First-principles data

When lead bismuth niobium oxide (Pb$_2$BiNbO$_6$) (#123) is calculated with r2SCAN, the volume per atom is 15.2 A^3/atom.
We ran PBEsol on potassium indium chloride (KInCl$_3$) (#146) (biaxial ε$_∥$ = +1%, (0001) plane) and found that its volume per atom is 30.9 A^3/atom.
When zinc phosphide (Zn$_6$P$_5$) (#167) is calculated with r2SCAN, the volume per atom is 17.1 A^3/atom.
When Ca4Ti4O11 (P1) is calculated with r2SCAN+U, the volume per atom is 11.9 A^3/atom.
We ran PET-OMat-S (machine-learned potential) on Au$_2$FeGeSe$_4$ (#31) (remark: not the ground state; doubtful: it relaxed to a cell whose proportions differ from the given one's by over 8%) and found that its volume per atom is 26.4 A^3/atom.
When strontium tin tungsten oxide (Sr$_2$SnWO$_6$) (#36) is calculated with r2SCAN, the volume per atom is 18.4 A^3/atom.
We ran r2SCAN+rVV10 on yttrium cobalt gallium telluride (YCoGaTe$_5$) (#1) and found that its volume per atom is 30.2 A^3/atom.
When C$_{14}$H$_{10}$ (#4) is calculated with PET-OMat-S+D3(BJ) (machine-learned potential), the volume per atom is 9.5 A^3/atom. Experiment gives it a volume of 10.09 Å³/atom (diffraction).
We ran r2SCAN on magnesium iron boride (MgFe$_3$B$_4$) (#63) and found that its volume per atom is 8.8 A^3/atom.
When Rh2O3(II)-type ferric oxide is calculated with r2SCAN+U, the volume per atom is 9.9 A^3/atom. Experimentally, Fe2O3 (R-3c) has a volume of 10.09 Å³/atom (diffraction).
We ran r2SCAN+rVV10 on HfTaTe4 (C2/m) and found that its volume per atom is 28.8 A^3/atom.
When intermetallic Ca$_2$Cu$_3$Zn (#194) is calculated with MACE-MPA-0 (machine-learned potential), the volume per atom is 18.3 A^3/atom.